## hexagonal Li2O2 (space group P6_3/mmc, No. 194)
r2SCAN meta-GGA results
atomic volume: 8 Å³/atom
expt.: volume = 8.47 Å³/atom (diffraction)

## W (space group Im-3m, No. 229), uniaxial strain ε = +2.25% along [110]
OFR2 results
atomic volume: 16 Å³/atom
expt.: unstrained W (Im-3m): volume = 15.85 Å³/atom (diffraction)

## indium tin oxide In2Sn2O5 (space group P2_1/m, No. 11)
r2SCAN+rVV10 results
atomic volume: 16 Å³/atom

## Ag1 Bi1 F2 S1 (space group Cmcm, No. 63)
r2SCAN meta-GGA results
atomic volume: 20 Å³/atom

## As1 O6 Sb1 Sc2 (space group R3m, No. 160), (10-10) in-plane biaxial strain of +1.6%
DFT (PBEsol) results
atomic volume: 15 Å³/atom

## C8H14O4 (space group P1, No. 1), (010) in-plane biaxial strain of -1%
MACE-MPA-0+D3(BJ) (machine-learned potential) results
remark: doubtful: it relaxed to a cell whose proportions differ from the given one's by over 8%
atomic volume: 9 Å³/atom
expt.: unstrained C8H14O4 (P1): volume = 8.53 Å³/atom (296 K, diffraction)

## Ge1 Si2 Sn1 (space group Cm, No. 8), uniaxial strain ε = -0.5% along [010]
r2SCAN meta-GGA results
atomic volume: 25 Å³/atom

## Ag2 Li1 S3 Sb1 Se1 (space group Pc, No. 7)
r2SCAN meta-GGA results
atomic volume: 24 Å³/atom